r2SCAN+SOC run on YZnAsO (P4/nmm, No. 129) finished: SOC-corrected r2SCAN band gap = 1.53 eV [experimental value: band gap 1.9 eV (optical)]
r2SCAN+SOC run on IrSiSe (P21/c, No. 14) finished: SOC-corrected r2SCAN band gap = 1.16 eV